* AuAlAt$_4$ (space group I$\bar{4}$): r²SCAN shifted to the HSE06 gap with spin–orbit coupling refractive index at long wavelengths 2.51, electronic permittivity 6.32, refractive index at 589 nm 2.79, birefringence at long wavelengths 0.011, birefringence at 589 nm 0.016, onset of direct absorption at 1 per μm 1.53 eV
* Al$_2$Se$_3$ (space group Cc), silicon on the aluminum site, on the 4a site, fractional coordinates 0, 0.08, 0: r²SCAN+rVV10 with HSE06 band edges zero phonon line (hole capture at charge -1) 1.79 eV, relaxation energy (hole capture at charge -1) 0.95 eV, mean phonon energy (hole capture at charge -1) 24 meV, lower bound on the Huang Rhys factor (hole capture at charge -1) 39.0, classical barrier to nonradiative capture (hole capture at charge -1) 0.18 eV, emission peak if radiative (hole capture at charge -1) 0.84 eV
* TlCrO$_4$F (space group C2/m): DFT (r2SCAN) field gradient Vzz (Tl) 8.06 ×10²¹ V/m², field gradient's asymmetry (Tl) 0.17, field gradient Vzz (Cr) -0.92 ×10²¹ V/m², field gradient's asymmetry (Cr) 0.42, quadrupole coupling size (Cr) 3.34 MHz, highest NQR line (Cr) 1.72 MHz
* C$_{34}$H$_{42}$Si$_4$ (space group P$\bar{1}$): r²SCAN+rVV10 energy above hull 175 meV/atom, cohesive energy 4.77 eV/atom, density 1.14 g/cm³
* wurtzite ZnO (space group P6$_3$mc), hydrogen interstitial neighboring the hydrogen interstitial: PBE0 transition level above valence band (+2/0) 2.73 eV
* NaLaCd$_2$O$_4$ (space group I4/mmm): DFT (r2SCAN) distance to the next valence band 0.00 eV
* YRhAl$_{11}$ (space group C2/m): DFT (r2SCAN) states at the Fermi level 0.39 per eV per atom
* La$_6$Ag$_5$Al, (010) thin film, thickness ≈ 8 Å, indexed as {110} in the underlying cubic cell, Au substituted for the outermost Ag: DFT (r2SCAN) work function 2.94 eV
* RbZn(HSeO$_3$)$_2$Br (space group P2/c): DFT (r2SCAN) electron Frohlich coupling 4.29, electron polaron binding 171 meV, electron polaron mass 3.5 m_e, mean longitudinal polar phonon 38 meV
* Y$_5$Zr$_3$N$_8$ (space group R$\bar{3}$m): MS1 (remark: doubtful: it includes the strain energy of another functional's geometry) energy of formation -1.81 eV per atom
* Sr$_2$RhPd$_4$Sb$_3$ (space group P$\bar{4}$m2): DFT (r2SCAN) width of hyperbolic range 0.00 eV, mean interband ε2 from 800 to 2500 nm 28
* Cu$_2$WO$_4$ (space group P$\bar{1}$), carbon on the oxygen site, Wyckoff 2i, x = 0.13, y = 0.66, z = 0.6, growth conditions giving the defect its lowest formation energy: r²SCAN with HSE06 band edges formation energy with Fermi level in mid gap 5.07 eV
* Ca$_2$P$_2$Se$_6$ (space group P2$_1$/c), 300 K: DFT (r2SCAN) lattice thermal conductivity (a) 0.95 W/(m K), lattice thermal conductivity (b) 0.99 W/(m K), lattice thermal conductivity (c) 0.90 W/(m K)
* AgTeSeO$_6$ (space group P$\bar{3}$1c): DFT (r2SCAN) field gradient Vzz (O) -12.8 ×10²¹ V/m², field gradient's asymmetry (O) 0.83, quadrupole coupling size (O) 7.94 MHz, highest NQR line (O) 2.16 MHz
* Sc$_6$Sn$_2$C (space group P$\bar{3}$m1), cell parameters taken from Sc$_6$Sn$_2$O: DFT (r2SCAN) theoretical band gap 0.00 eV
* SrGa$_2$O$_4$ (space group P2$_1$/c), vacancy on the gallium sublattice, Wyck. 4e, frac. coords 0.3 0.59 0.89, defect's lowest-energy growth limit: r²SCAN with HSE06 band edges formation energy with Fermi level at valence band top (charge -3) 12.95 eV
* Cd$_2$SSe (space group I4$_1$/amd), +1.5% biaxial (001) strain at constant perpendicular cell length: CHGNet 0.3.0 (machine-learned potential) lowest optical phonon at the zone centre (negative if imaginary) -140.2 cm⁻¹
* RbLiCeBr$_6$ (space group P$\bar{3}$1c): r²SCAN+rVV10 band centre from the valence band top (filled shells, Br 4p) -0.90 eV
* CaCuAs (space group P6$_3$/mmc), lithium on the calcium site: hybrid DFT (HSE06) transition level above valence band (0/-1) 0.00 eV, transition level below conduction band (0/-1) 0.52 eV
* ilmenite-type MgTiO$_3$, electron transport: HSE06 with spin–orbit coupling Seebeck coefficient at 600 K (doping 1e+18 per cm³) -870 μV/K, Seebeck coefficient at 600 K (doping 1e+19 per cm³) -671 μV/K, Seebeck coefficient at 600 K (doping 1e+20 per cm³) -473 μV/K, Seebeck coefficient at 600 K (doping 1e+21 per cm³) -274 μV/K
* KRhNpSe$_3$ (space group P2$_1$/m): r²SCAN+rVV10 states at the Fermi level per eV per atom of its element (Rh 4d) 0.63, states at the Fermi level per eV per atom of its element (Np 6d) 0.10, states at the Fermi level per eV per atom of its element (Np 5f) 0.66, states at the Fermi level per eV per atom of its element (Se 4p) 0.19
* LiPd$_2$As (space group Fm$\bar{3}$m), (110) surface plane: DFT-PBEsol surface energy 0.82 J/m²
* Sr$_3$SiO (space group Imma), electron transport: r²SCAN with spin–orbit coupling (remark: The undoped crystal's own electrons and holes change the coefficient by 10 μV/K or more up to 10¹⁸ per cm³ at 600 K and up to 10¹⁹ at 900 K, and the second set's often at heavier doping and lower temperature too. Those values hang on the gap, and on giving electrons and holes the same relaxation time. r2SCAN usually makes a gap too narrow. HSE06 gives these bands a gap of 0.58 eV) Seebeck coefficient at 900 K (doping 1e+18 per cm³) -28 μV/K, Seebeck coefficient at 900 K (doping 1e+19 per cm³) -241 μV/K, Seebeck coefficient at 900 K (doping 1e+20 per cm³) -166 μV/K, Seebeck coefficient at 900 K (doping 1e+21 per cm³) -66 μV/K
* Nb$_2$IrZn (space group Pmmm): DFT (r2SCAN) permittivity at 633 nm (ε1) 0.03, permittivity at 633 nm (ε2) 23
* NaLi2AsBr6 (space group R-3): hybrid DFT (HSE06) theoretical smallest direct gap 3.986 eV
* Cs$_3$RbTl$_2$Br$_6$ (space group C2/m): r²SCAN+rVV10 energy above hull 40 meV/atom, cohesive energy 3.04 eV/atom, density 4.54 g/cm³, formation energy with spin-orbit coupling -1.609 eV/atom
* BaAgCuBr$_5$ (space group C2/c): hybrid DFT (HSE06) theoretical band gap 0.29 eV
* Sr6Y2Al4O15 (space group C2), at 300 K: DFT (r2SCAN) frequency below which heat is carried in 100 nm grains (90%) 430 cm-1
* Cs$_2$LaNp$_3$O$_{12}$ (space group C2/m): r²SCAN+U field gradient Vzz (Cs) 0.102 ×10²¹ V/m², field gradient's asymmetry (Cs) 0.30, quadrupole coupling size (Cs) 0.0085 MHz, highest NQR line (Cs) 0.0018 MHz, field gradient Vzz (La) 14.9 ×10²¹ V/m², field gradient's asymmetry (La) 0.11
* BaZrPt (space group P4/nmm): BLYP volume 30.3 Å³ per atom
* MgZnSe$_2$ (space group P3m1): PET-OMAD-S (machine-learned potential) energy of formation -0.92 eV per atom
* C$_{10}$H$_9$N$_3$OS (space group P$\bar{1}$): r²SCAN+rVV10 volume 10.1 Å³ per atom [lab value: volume 10.74 Å³/atom (293 K, diffraction)]